Computed values

[HSE06+BSE] KLi6BiO6 (space group R-3m): binding energy of the lowest zero-momentum exciton = 0.999 eV
[HSE06+BSE] lithium oxide (space group Pnma), at 12 gigapascals: binding energy of the lowest zero-momentum exciton = 1.119 eV, lowest optically allowed excitonic transition energy = 7.654 eV, index of refraction at 589 nm (excitons included) = 1.778 [observed: Li2O (Fm-3m) at ambient pressure: refractive index = 1.644 (at 589 nm, handbook value)]